Calculated properties

Task: estimate the r2SCAN result for La5Cu4Ag intermetallic (P4/mmm, no. 123).
Answer: interband part of Im ε(ω) at a photon energy of 0.5 eV 35, interband part of Im ε(ω) at a photon energy of 0.75 eV 26, interband part of Im ε(ω) at a photon energy of 1 eV 20, interband part of Im ε(ω) at a photon energy of 1.25 eV 16, interband part of Im ε(ω) at a photon energy of 1.5 eV 16 and interband part of Im ε(ω) at a photon energy of 2 eV 14

Q: What does r2SCAN+rVV10 give for InGaSb2(100) [zincblende (110)] grown on ZrOS(110)?
A: The interface separation energy is 0.48 J m-2, the shortest film–substrate distance is 2.48 Å and the potential step due to the interface dipole is -0.03 eV.

Task: estimate the r2SCAN result for Hf6RhAl2 (P-62m).
Answer: density of states at the Fermi level 0.89 per eV per atom

Task: estimate the r2SCAN+rVV10 result for Cs2Na2NpTe4 (cesium sodium neptunium telluride) (C2/m, no. 12).
Answer: hull distance 49 meV atom⁻¹, cohesive energy 3.29 eV atom⁻¹, ρ_calc 5.11 g/cc and formation energy E_f calculated with spin–orbit coupling (SOC) -1.197 eV atom⁻¹

Q: What does HSE06 + SOC give for electrons as charge carriers in CsHS2O6F2 (C2/c, no. 15)?
A: The maximum PF/τ at room temperature is 3.1 ×10¹⁰ W/(m K² s), the maximum PF/τ at 600 K is 8.6 ×10¹⁰ W/(m K² s) and the maximum PF/τ at 900 K is 15 ×10¹⁰ W/(m K² s).

Task: estimate the HSE06 result for neutral interstitial H in Sn4Ge2S3Te3 (Pm, no. 6) (24-atom host supercell, chemical potentials taken from the elemental phases) (remark: doubtful: it includes the strain energy of another functional's geometry).
Answer: defect formation energy 1.37 eV

Experimentally, Gd4GaSbS9 (Aea2) has a volume of 22.16 Å³/atom (293 K, diffraction).
Task: estimate the rVV10 result for Gd4GaSbS9 (Aea2, no. 41).
Answer: mean atomic volume 22.9 A^3/atom

Task: estimate the PET-OMAD-S (machine-learned potential) result for In5Ga2P7 (I-4m2) (on the lattice of In5Ga2As7).
Answer: lowest optical phonon frequency at Γ (imaginary shown as negative) 42.17 1/cm

Task: estimate the r2SCAN result for La8As3SeS4 (R-3m, no. 166).
Answer: ω_p 3.8 eV, rms electron speed at E_F 0.59 ×10⁶ m/s, density of states at the Fermi level for both spins 0.44 per eV per atom, λ 0.30, λ_tr 0.35 and energy below which phonons contribute 50% of the transport coupling constant λ_tr 14 meV

Q: What does r2SCAN+U give for CuRhO3 (copper rhodium oxide) (Cmmm, no. 65)?
A: The CIELAB lightness is 61, the color coordinate a* is -2, the yellowness (b*) is 4 and the CIELAB chroma C* is 5.

Task: estimate the r2SCAN result for La2PdCuSi2 (P-6m2).
Answer: N_5d(E_F) of La in states/(eV·La atom) 0.28, N_4f(E_F) of La in states/(eV·La atom) 0.049, N_4d(E_F) of Pd in states/(eV·Pd atom) 0.15, N_3d(E_F) of Cu in states/(eV·Cu atom) 0.099 and N_3p(E_F) of Si in states/(eV·Si atom) 0.38

Q: What does r2SCAN+rVV10 give for Cs2AuCl5 (cesium gold chloride) (I4mm, no. 107)?
A: The hull distance is 24 meV atom⁻¹, the cohesive energy is 2.96 eV atom⁻¹, the ρ_calc is 4.09 g/cc and the formation energy E_f calculated with spin–orbit coupling (SOC) is -1.474 eV atom⁻¹.

Task: estimate the r2SCAN+rVV10 result for C9H12N2O2S (P21, no. 4).
Answer: conduction-band effective mass 3.10 m_0

Task: estimate the r2SCAN result for Fr2PbF4 (I4/mmm).
Answer: ΔE(VB1–VB2) 2.44 eV

Task: estimate the r2SCAN+rVV10 result for amorphous Sn62Ga26W12 oxide (remark: a learned potential made the glass).
Answer: harmonic specific heat at 100 K 0.158 J/g·K, harmonic specific heat at 150 K 0.236 J/g·K, harmonic specific heat at 200 K 0.298 J/g·K, harmonic specific heat at 250 K 0.345 J/g·K, harmonic specific heat at room temperature 0.380 J/g·K and harmonic specific heat at 400 K 0.426 J/g·K

Q: What does r2SCAN give for KTl intermetallic (P63/mmc, no. 194)?
A: The absorption cross section per unit volume of a small sphere in water from 400 to 700 nm is 33 μm²/μm³ and the absorption cross section per unit volume of a small sphere in water from 700 to 1350 nm is 4.4 μm²/μm³.

Experimentally, Ca3Cr2Si3O12 (Ia-3d) has a formation enthalpy of -6034.6 kJ/mol (uvarovite, 298 K).
Q: What does r2SCAN+U give for uvarovite (Ca3Cr2Si3O12)?
A: The E_form is -3.15 eV atom⁻¹.

As measured, MgSiO3 (C2/c) has a bulk modulus of 106.9 GPa (high-pressure clinoenstatite, 300 K, isothermal, uncertainty 26 GPa).
Q: What does r2SCAN give for high-pressure clinoenstatite (magnesium metasilicate) (C2/c, no. 15)?
A: The bulk modulus K is 121 GPa.

Q: What does r2SCAN+rVV10 with HSE06 band edges give for Ca3Ti2O7(100) on ZrGeTe4(010)?
A: The VBM of Ca3Ti2O7 relative to ZrGeTe4 is -1.54 eV and the CBM of Ca3Ti2O7 relative to ZrGeTe4 is 1.85 eV.

Task: estimate the HSE06 result for SrCu3Ru4O12 (Im-3).
Answer: calculated minimum direct band gap 0.86 eV

Task: estimate the r2SCAN with HSE06 band edges result for a Li-site vacancy in wurtz-kesterite Li2ZnSnSe4 (crystallographic site 2a located at 0.25, 0.34, 0.76) (remark: further charges may be stable).
Answer: ZPL energy for electron capture by the 0 charge state 1.85 eV, Franck–Condon relaxation energy on electron trapping by the 0 charge state 0.35 eV, average phonon energy for electron capture in charge state 0 22 meV, Huang–Rhys factor (lower bound) for electron capture in the 0 charge state 15.9, classical NMP barrier (e⁻ capture, initial charge state 0) 1.58 eV and luminescence band maximum for radiative capture of an electron by the defect with charge 0 1.49 eV

Q: What does r2SCAN+rVV10 with HSE06 band edges give for R-3 BaSnF6(01-12) on Pm-3m BaSnO3(110)?
A: The VBM of BaSnF6 relative to BaSnO3 is -3.83 eV and the CBM of BaSnF6 relative to BaSnO3 is 1.33 eV.

Task: estimate the MACE-MPA-0 (machine-learned potential) result for PtPdNi2Si2 (platinum palladium nickel silicide) (P4mm, no. 99).
Answer: E_form -0.64 eV atom⁻¹

Task: estimate the r2SCAN+rVV10 result for Fm-3m Al(111) on Pmn21 AgCu2PS4(010) (remark: this method failed a lab check: work of separation).
Answer: interface separation energy 0.803 J m-2

Q: What does r2SCAN give for ordered BiIn0.5Ga0.5O3 (P21/c, no. 14)?
A: The E_form is -1.57 eV atom⁻¹.

Task: estimate the r2SCAN+rVV10 result for amorphous Al39Hf37Zr24 oxide (remark: a learned potential made the glass).
Answer: mean Born charge of Al 3.02 e, mean Born charge of Hf 4.88 e, mean Born charge of O -2.31 e and mean Born charge of Zr 4.93 e

Task: estimate the r2SCAN result for MoRu7 intermetallic (P-6m2, no. 187).
Answer: V_zz(Mo) -3.28 ×10²¹ V/m², η of the EFG at Mo 0.00, absolute value of the nuclear quadrupole coupling constant of molybdenum 1.74 MHz and highest Mo NQR frequency 0.523 MHz

Q: What does r2SCAN+rVV10 give for Te2SO7(010) grown on MgV2O6(001)?
A: The interface separation energy is 0.17 J m-2, the shortest film–substrate distance is 2.35 Å and the potential step due to the interface dipole is -0.53 eV.

Task: estimate the r2SCAN result for Hf6AlBi2 (P-62m).
Answer: resistivity–mean free path product along the worst axis 215 ×10⁻¹⁶ Ω m²

Q: What does vdW-DF-cx give for the (001) surface of Ba2MnO4 (barium manganese oxide) (I4/mmm, no. 139) (13.1 Å slab) (remark: not the ground state)?
A: The magnetic moment per atom is 0.43 Bohr magnetons per atom.

Task: estimate the r2SCAN, with independent particles result for CoNiSi4 (cobalt nickel silicide) (R-3m, no. 166).
Answer: imaginary part of the film's refractive index at 365 nm 2.28 and film refractive index at 365 nm 3.28

Task: estimate the r2SCAN+U result for SrMo2(PO4)3 (P-1, no. 2).
Answer: C44 66.9 GPa, C55 61.7 GPa, C66 39.8 GPa, C14 9.9 GPa, C15 1.8 GPa and C16 5.4 GPa